First-principles data

crystal, space group, case, functional, remark, calculated energy gap [eV], measured
Sr2LiAgIn4Sn2, Amm2, -, r²SCAN+SOC, -, 0.00, -
CdHgS2, P-4m2, at 8 GPa, r2SCAN meta-GGA, -, 0.76, -
C10H8AgN2O10V4, P-1, -, HSE06 hybrid DFT, -, 0.00, -
PbCu2Se2, Pnma, -, r²SCAN+rVV10, -, 0.37, -
Ge3WO6, C2/c, -, HSE06 hybrid DFT, -, 3.41, -
Cu2CdGeTe3S, Cm, -, HSE06 hybrid DFT, -, 0.76, -
LiAgPb2F6, R-3, -, r2SCAN meta-GGA, -, 3.66, -
Hf2Fe2Si2C, C2/m, -, HSE06 hybrid DFT, -, 0.00, -
Ag3NbCl2F6, C2/m, -, HSE06 hybrid DFT, -, 3.50, -
EuGa2O(BO3)2, C2, -, HSE06 hybrid DFT, -, 2.03, -
ThPuO4, R-3m, -, HSE06 hybrid DFT, -, 2.97, -
HgCoC4N4Se4, I-4, -, TPSS, "doubtful: the k-points may have missed a band edge, or a crossing of bands", 1.47, -
B4C, Cm, -, r²SCANh, -, 3.80, "B4C (rhombohedral, R-3m): band gap 2.1 eV (298 K, listed as direct)"
Na3BrF2, P-3m1, -, r2SCAN meta-GGA, -, 3.29, -
TlMnSbSe3, P21/m, -, r²SCAN+rVV10, -, 0.98, -
Zn7V3O12(SO4)(OH)3, P63mc, -, HSE06 hybrid DFT, -, 4.33, -
C2H14CuF8N2O4V2, P-1, -, HSE06 hybrid DFT, -, 3.45, -
ZrFeSb, P63mc, "(10-10)-oriented surface, t_film = 11.2 Å", GAM, -, 0.00, -
CrSCl, Pmmn, -, PBEsol+DMFT, -, 1.21, -
C12H17N3O3, P-1, -, r²SCAN+rVV10, -, 2.06, -
Fr2Te, Fm-3m, -, HSE06 hybrid DFT, -, 2.12, -
KPuBr5, C2/c, -, r²SCAN+rVV10, -, 0.87, -
orthorhombic inverse perovskite Sr3SiO, -, -, HSE06 hybrid DFT, -, 0.70, "band gap 0.84 eV (powder, diffuse reflectance)"
Ca4SbAs2, I-42d, -, HSE06 hybrid DFT, -, 0.00, -